* zincblende CdTe: r2SCAN+rVV10 volume 34.6 Å³ per atom [experimental value: volume = 34.01 Å³/atom (diffraction)]